DFT results

Calculations on SbInSe2 (R3m) (on the lattice of AlInSe2) with r2SCAN meta-GGA yield a lowest optical phonon frequency at Γ (imaginary shown as negative) of 72.73 cm⁻¹.
Calculations on HgIn4As4Se (R3m) (on the lattice of HgIn4As4S) with DFT (PBEsol) yield a lowest optical phonon frequency at Γ (imaginary shown as negative) of 20.40 cm⁻¹.
Calculations on YInGa2N4 (I-4) (-3.6% biaxial strain in the (001) plane, other dimensions held) with DFT (PBEsol) yield a lowest optical phonon frequency at Γ (imaginary shown as negative) of 136.5 cm⁻¹, a mean high-frequency relative permittivity of 6.727, a direction-averaged n(0) of 2.594 and a ne − no of -0.034.
Calculations on InCuAgMg (#216) with DFT-LDA yield a lowest optical phonon frequency at Γ (imaginary shown as negative) of 95.51 cm⁻¹.
Calculations on Pt₂Mo (#71) (-3% uniaxial deformation along [010], cell otherwise fixed) with PET-OMAD-S (machine-learned potential) yield a lowest optical phonon frequency at Γ (imaginary shown as negative) of 118.6 cm⁻¹.
With SevenNet-l3i5 (machine-learned potential), we obtain for Nb₆Ti (#139) a lowest optical phonon frequency at Γ (imaginary shown as negative) of 35.72 cm⁻¹.
With DFT (PBEsol), we obtain for monoclinic Cu₂SiS₃ (+3% biaxial strain in (001), no Poisson relaxation) a lowest optical phonon frequency at Γ (imaginary shown as negative) of 64.89 cm⁻¹.
With r2SCAN meta-GGA, we obtain for Nb3Ir (Pm-3n) (+1% biaxial strain in the (001) plane) a lowest optical phonon frequency at Γ (imaginary shown as negative) of 109.5 cm⁻¹.
With DFT (PBEsol), we obtain for NaMnSb (P4/nmm) (remark: not the ground state) a lowest optical phonon frequency at Γ (imaginary shown as negative) of 36.59 cm⁻¹.
Calculations on CdNaKO₂ (#12) (with the lattice vectors of RbNaCdO₂) with MACE-MPA-0 (machine-learned potential) yield a lowest optical phonon frequency at Γ (imaginary shown as negative) of 41.95 cm⁻¹.
With MACE-MPA-0+D3(BJ) (machine-learned potential), we obtain for ZnBaAsH (#156) a lowest optical phonon frequency at Γ (imaginary shown as negative) of 105.0 cm⁻¹.
Calculations on Pb5S2Se2Te (R3m) (+2% uniaxial strain along [0001]) with HSE06 hybrid DFT yield a lowest optical phonon frequency at Γ (imaginary shown as negative) of 21.94 cm⁻¹.
With r2SCAN meta-GGA, we obtain for YHfGe (P4/nmm) a lowest optical phonon frequency at Γ (imaginary shown as negative) of 106.8 cm⁻¹.
With r2SCAN meta-GGA, we obtain for TiNb5In2 (I4/mmm) a lowest optical phonon frequency at Γ (imaginary shown as negative) of 74.23 cm⁻¹.
Calculations on Ga₂Mg (#166) with HSE06 hybrid DFT yield a lowest optical phonon frequency at Γ (imaginary shown as negative) of 126.8 cm⁻¹.
Calculations on delafossite CuLaO₂ (#166) with DFT (PBEsol) yield a lowest optical phonon frequency at Γ (imaginary shown as negative) of 114.2 cm⁻¹, a mean high-frequency relative permittivity of 4.965, a direction-averaged n(0) of 2.228 and a ne − no of -0.115.
Calculations on Cu₅Fe₄ (#139) with r2SCAN meta-GGA yield a lowest optical phonon frequency at Γ (imaginary shown as negative) of 118.1 cm⁻¹.
With DFT (PBEsol), we obtain for RbYBiH (R3m) a lowest optical phonon frequency at Γ (imaginary shown as negative) of 48.15 cm⁻¹, a mean high-frequency relative permittivity of 5.636 and a direction-averaged n(0) of 2.374.
Calculations on Au₂HfSc (#225) with PET-OMat-S (machine-learned potential) yield a lowest optical phonon frequency at Γ (imaginary shown as negative) of 37.81 cm⁻¹.
With r2SCAN meta-GGA, we obtain for GaAuLaSr (#216) a lowest optical phonon frequency at Γ (imaginary shown as negative) of 54.46 cm⁻¹.
Calculations on GeSi₃C₃Sn (#25) with r2SCAN+rVV10 yield a lowest optical phonon frequency at Γ (imaginary shown as negative) of 64.22 cm⁻¹.
Calculations on ordered Sr₀.₅Ca₀.₅NbB₄ (#71) with PET-OMat-S (machine-learned potential) yield a lowest optical phonon frequency at Γ (imaginary shown as negative) of 150.3 cm⁻¹.
Calculations on BiIn₂SbS₂ (#8) (uniaxial strain ε = -1% along [010]) with SevenNet-0+D3(BJ) (machine-learned potential) yield a lowest optical phonon frequency at Γ (imaginary shown as negative) of 11.31 cm⁻¹.
With DFT (PBEsol), we obtain for AlHf₂ (#189) a lowest optical phonon frequency at Γ (imaginary shown as negative) of 99.03 cm⁻¹.
Calculations on Cu₂NiPt (#123) with vdW-DF2 yield a lowest optical phonon frequency at Γ (imaginary shown as negative) of 102.8 cm⁻¹.
With DFT (PBEsol), we obtain for SbTe5 (P2/m) (+3% biaxial strain in the (001) plane) a lowest optical phonon frequency at Γ (imaginary shown as negative) of -31.86 cm⁻¹.
Calculations on Cr₂O (#164) with HISS (remark: not the ground state; doubtful) yield a lowest optical phonon frequency at Γ (imaginary shown as negative) of 100.0 cm⁻¹.
As measured, Ga0.5Al0.5N (alloy, P63mc) has an electronic permittivity of 4.4 (film, in the basal plane, infrared ellipsometry). Calculations on ordered Ga₀.₅Al₀.₅N (#12) with DFT (PBEsol) yield a lowest optical phonon frequency at Γ (imaginary shown as negative) of 166.9 cm⁻¹, a mean high-frequency relative permittivity of 6.420 and a direction-averaged n(0) of 2.534.
With SevenNet-0 (machine-learned potential), we obtain for ordered Mg₀.₄Zn₀.₆S₀.₈Te₀.₂ (#160) (+1.5% biaxial strain in (0001), no Poisson relaxation) a lowest optical phonon frequency at Γ (imaginary shown as negative) of 19.37 cm⁻¹.
With DFT (PBEsol), we obtain for InTlK₂I₄ (#10) a lowest optical phonon frequency at Γ (imaginary shown as negative) of 20.25 cm⁻¹, a mean high-frequency relative permittivity of 4.285 and a direction-averaged n(0) of 2.070.
With PET-MAD-S 1.6 (machine-learned potential), we obtain for NbZrN₂ (#59) a lowest optical phonon frequency at Γ (imaginary shown as negative) of -199.5 cm⁻¹.
Calculations on Zr3S2Se4 (R3) (+1% uniaxial strain along [0001]) with rVV10 yield a lowest optical phonon frequency at Γ (imaginary shown as negative) of 59.18 cm⁻¹.